Calculated properties

DFT-r2SCAN predicts that thulium sesquioxide (space group Ia3̄) has an elastic shear modulus of 75.0 GPa, a modulus of elasticity in tension of 196 GPa, a lateral contraction ratio ν of 0.30, a mass density of 9.15 g cm⁻³, a bulk modulus (K) of 166 GPa and a universal anisotropy of 0.10. Experiment gives it a shear modulus of 62.91 GPa (Mn2O3 type, polycrystal, 293 K, 96% dense, resonance), a Young's modulus of 179.2 GPa (sonic resonance), a Poisson's ratio of 0.292 (Mn2O3 type, polycrystal, 293 K, 96% dense, resonance), a density of 8.889 g/cm³ (Mn2O3 type, 293 K, X-ray) and a bulk modulus of 130 GPa (293 K).

r2SCAN + spin-orbit coupling gives Zn2TeSe (space group I-42d) a Seebeck coefficient S (undoped, DOS scattering, 900 K) of -907 uV/K.

DFT-r2SCAN predicts that Mg2InVO6 (space group R3) has a refractive index n⊥ for polarisation normal to c of 2.268 and an index of refraction for c-polarized light of 2.204.

r2SCAN+U+rVV10 gives NaFe₃Cl₁₂ (space group R3c) a magnetic polarization J of 0.33 T and a spin polarisation at the Fermi level of 100 %.

DFT-r2SCAN gives barium copper tin selenide (space group Ama2) (remark: no self-trapped carrier was found) a self-trapping energy for holes of 0.00 eV.

DFT-PBE gives corundum-type V2O3 (space group R-3c) a ΔHf of -2.28 eV atom⁻¹. In experiments on V2O3 (R-3c), the formation enthalpy is -1219 kJ/mol (298 K, Kubaschewski thermochemical tables).

r2SCAN+rVV10 gives Tl (0001) on top of polar orthorhombic hafnia-type ZrO₂ (210) (remark: this method failed a lab check: a work of adhesion's change between two substrates) a work of separation (WoS) of 0.63 J/m², a metal–substrate work of adhesion Wa (not exceeding 2σ_metal) of 0.63 J/m² and a wetting angle θ of 70 deg.

DFT-r2SCAN predicts that Ca2LaIr (space group Pnma) has a principal EFG component Vzz at the Ca site of 2.02 ×10²¹ V/m², an asymmetry parameter of the electric field gradient at Ca of 0.77, an unsigned quadrupole coupling constant (QCC) of Ca of 1.99 MHz and a highest ν_NQR(Ca) of 0.399 MHz.

r2SCAN+D4 gives potassium hexafluoroiodate(V) (space group R3̄) a volume per atom of 15.3 Å³/atom.

r2SCAN+U+rVV10 shifted to the HSE06 gap gives tungsten(V) fluoride (space group C2/c) a calculated absorption onset energy minus bandgap of 1.00 eV, a direct optical absorption onset E_onset at 10 μm⁻¹ of 5.53 eV, a direct absorption coefficient at 589 nm of 0.55 per μm and a photovoltaic efficiency limit of a 0.5 μm film from direct optical transitions of 8.1 %.

r2SCAN + spin-orbit coupling gives free carriers (electrons) in CaGa₂Se₂S₂ (space group Cccm) a S at carrier concentration 1e+18 cm⁻³ and T = 900 K of -624 uV/K, a S at carrier concentration 1e+19 cm⁻³ and T = 900 K of -428 uV/K, a S at carrier concentration 1e+20 cm⁻³ and T = 900 K of -246 uV/K and a S at carrier concentration 1e+21 cm⁻³ and T = 900 K of -101 uV/K.

DFT-r2SCAN gives BiGaO₃ (space group R3̄c) a calculated energy band gap of 2.87 eV.

r2SCAN+U+rVV10 gives Ca₂NiO₃Br (space group P4/nmm) a volume per atom of 14.8 Å³/atom.

r2SCAN+U+rVV10 gives C₈H₁₈Cl₃FeN₂O₆ (space group C2) a nearest-neighbour bond length d(Fe–Cl) of 2.31 Å.

r2SCAN+D4 gives Ga₂Al₂PAs₃ (space group Fmm2) (+1.5% biaxial strain in the (001) plane, other dimensions held) a softest optical mode frequency at q = 0 (negative if unstable) of 99.17 1/cm, an average electronic part of the relative permittivity of 9.492 and a static refractive index n(0) averaged over directions of 3.081.

r2SCAN+rVV10 predicts that C3H6N4O3 (space group C2/c) has an occupation n_2p per N atom of 4.1 and an occupied N 2p band centre relative to the VBM of -5.09 eV.